Computed values

MgZnO₂ (R3m, #160); DFT (PBEsol); lowest optical phonon at the zone centre (negative if imaginary) 117.2 cm⁻¹; mean linear thermal expansion coefficient at 300 K 4.724 10⁻⁶/K; mean Grüneisen parameter at 300 K 0.702; heat capacity at constant pressure at 300 K 76.80 J/(mol K); entropy at 298.15 K 73.72 J/(mol K)
YAgSb₂ (P4/nmm, #129); PET-OMAD-S (machine-learned potential); lowest optical phonon at the zone centre (negative if imaginary) 56.29 cm⁻¹; mean linear thermal expansion coefficient at 300 K 16.53 10⁻⁶/K; mean Grüneisen parameter at 300 K 1.988; heat capacity at constant pressure at 300 K 100.16 J/(mol K); entropy at 298.15 K 171.68 J/(mol K)
Heusler HfNi2Al (Fm-3m); PET-OMAD-S (machine-learned potential); lowest optical phonon at the zone centre (negative if imaginary) 116.8 cm⁻¹; mean linear thermal expansion coefficient at 300 K 11.73 10⁻⁶/K; mean Grüneisen parameter at 300 K 1.965; heat capacity at constant pressure at 300 K 95.52 J/(mol K); entropy at 298.15 K 136.04 J/(mol K)
InAlP2 (P-4m2); DFT (PBEsol); lowest optical phonon at the zone centre (negative if imaginary) 95.58 cm⁻¹; mean linear thermal expansion coefficient at 300 K 3.547 10⁻⁶/K; mean Grüneisen parameter at 300 K 0.514; heat capacity at constant pressure at 300 K 86.84 J/(mol K); entropy at 298.15 K 107.08 J/(mol K)
chalcopyrite CuGaSe₂; PET-OMAD-S (machine-learned potential); lowest optical phonon at the zone centre (negative if imaginary) 59.58 cm⁻¹; mean linear thermal expansion coefficient at 300 K 8.160 10⁻⁶/K; mean Grüneisen parameter at 300 K 0.895; heat capacity at constant pressure at 300 K 95.24 J/(mol K); entropy at 298.15 K 147.56 J/(mol K) [measured: linear thermal expansion coefficient = 13.1 10⁻⁶/K (in the basal plane, 295 K)]
LiIrIn₂ (Fm3̄m, #225); DFT (PBEsol); lowest optical phonon at the zone centre (negative if imaginary) 127.8 cm⁻¹; mean linear thermal expansion coefficient at 300 K 13.38 10⁻⁶/K; mean Grüneisen parameter at 300 K 2.040; heat capacity at constant pressure at 300 K 96.48 J/(mol K); entropy at 298.15 K 145.56 J/(mol K)
Be (P6₃/mmc, #194), external pressure of 1.5 GPa; DFT (PBEsol); lowest optical phonon at the zone centre (negative if imaginary) 472.5 cm⁻¹; mean linear thermal expansion coefficient at 300 K 9.535 10⁻⁶/K; thermal expansion coefficient across the c axis at 300 K 10.50 10⁻⁶/K; thermal expansion coefficient along the c axis at 300 K 7.598 10⁻⁶/K; mean Grüneisen parameter at 300 K 1.125; heat capacity at constant pressure at 300 K 15.48 J/(mol K) [measured: Be (P63/mmc) at ambient pressure: linear thermal expansion coefficient = 12.3 10⁻⁶/K (273 to 373 K), linear thermal expansion coefficient = 11 10⁻⁶/K (along c, 291 to 593 K, X-ray diffraction), Grüneisen parameter = 1.2; Be (hexagonal, P63/mmc) at ambient pressure: heat capacity = 16.443 J/(mol K) (298 K); Be (α, hcp, P63/mmc) at ambient pressure: linear thermal expansion coefficient = 12 10⁻⁶/K (in the basal plane, 293 K)]
greenockite (CdS); DFT (PBEsol); lowest optical phonon at the zone centre (negative if imaginary) 44.09 cm⁻¹; mean linear thermal expansion coefficient at 300 K 3.553 10⁻⁶/K; mean Grüneisen parameter at 300 K 0.422; heat capacity at constant pressure at 300 K 46.34 J/(mol K); entropy at 298.15 K 72.84 J/(mol K) [measured: linear thermal expansion coefficient = 4 10⁻⁶/K (hexagonal, 300 K), Grüneisen parameter = 0.61 (298 K), heat capacity = 48.7 J/(mol K) (298 K), standard entropy = 69 J/(mol K) (298 K)]
PbSiGe₂ (P4̄m2, #115); PET-OMAD-S (machine-learned potential); lowest optical phonon at the zone centre (negative if imaginary) 49.61 cm⁻¹; mean linear thermal expansion coefficient at 300 K 7.413 10⁻⁶/K; mean Grüneisen parameter at 300 K 0.816; heat capacity at constant pressure at 300 K 93.24 J/(mol K); entropy at 298.15 K 149.08 J/(mol K)
ZrSiS (P4/nmm); PET-OMAD-S (machine-learned potential); lowest optical phonon at the zone centre (negative if imaginary) 129.7 cm⁻¹; mean linear thermal expansion coefficient at 300 K 7.582 10⁻⁶/K; thermal expansion coefficient across the c axis at 300 K 9.088 10⁻⁶/K; thermal expansion coefficient along the c axis at 300 K 4.571 10⁻⁶/K; mean Grüneisen parameter at 300 K 1.331; heat capacity at constant pressure at 300 K 66.51 J/(mol K)
SrMg₂Sb₂ (P3̄m1, #164); PET-OMAD-S (machine-learned potential); lowest optical phonon at the zone centre (negative if imaginary) 75.05 cm⁻¹; mean linear thermal expansion coefficient at 300 K 16.81 10⁻⁶/K; thermal expansion coefficient across the c axis at 300 K 9.170 10⁻⁶/K; thermal expansion coefficient along the c axis at 300 K 32.09 10⁻⁶/K; mean Grüneisen parameter at 300 K 1.430; heat capacity at constant pressure at 300 K 121.60 J/(mol K)
InAl₂N₃ (P3m1, #156); PET-OMAD-S (machine-learned potential); lowest optical phonon at the zone centre (negative if imaginary) 107.1 cm⁻¹; mean linear thermal expansion coefficient at 300 K 3.451 10⁻⁶/K; thermal expansion coefficient across the c axis at 300 K 4.350 10⁻⁶/K; thermal expansion coefficient along the c axis at 300 K 1.651 10⁻⁶/K; mean Grüneisen parameter at 300 K 0.744; heat capacity at constant pressure at 300 K 102.90 J/(mol K)
KAuF4 (I4/mcm); PET-OMAD-S (machine-learned potential); lowest optical phonon at the zone centre (negative if imaginary) 51.03 cm⁻¹; mean linear thermal expansion coefficient at 300 K 29.20 10⁻⁶/K; mean Grüneisen parameter at 300 K 0.926; heat capacity at constant pressure at 300 K 132.90 J/(mol K); entropy at 298.15 K 195.84 J/(mol K)
Sc₂AlN₃ (I4/mmm, #139); DFT (PBEsol); lowest optical phonon at the zone centre (negative if imaginary) 133.6 cm⁻¹; mean linear thermal expansion coefficient at 300 K 10.53 10⁻⁶/K; thermal expansion coefficient across the c axis at 300 K 13.70 10⁻⁶/K; thermal expansion coefficient along the c axis at 300 K 4.178 10⁻⁶/K; mean Grüneisen parameter at 300 K 2.310; heat capacity at constant pressure at 300 K 113.94 J/(mol K)
Sc₂InN₃ (I4/mmm, #139); PET-OMAD-S (machine-learned potential); lowest optical phonon at the zone centre (negative if imaginary) 133.2 cm⁻¹; mean linear thermal expansion coefficient at 300 K 9.682 10⁻⁶/K; thermal expansion coefficient across the c axis at 300 K 9.384 10⁻⁶/K; thermal expansion coefficient along the c axis at 300 K 10.28 10⁻⁶/K; mean Grüneisen parameter at 300 K 1.963; heat capacity at constant pressure at 300 K 120.78 J/(mol K)
half-Heusler NbCoSb (F-43m); DFT (PBEsol); lowest optical phonon at the zone centre (negative if imaginary) 198.9 cm⁻¹; mean linear thermal expansion coefficient at 300 K 8.552 10⁻⁶/K; mean Grüneisen parameter at 300 K 1.882; heat capacity at constant pressure at 300 K 74.58 J/(mol K); entropy at 298.15 K 104.67 J/(mol K)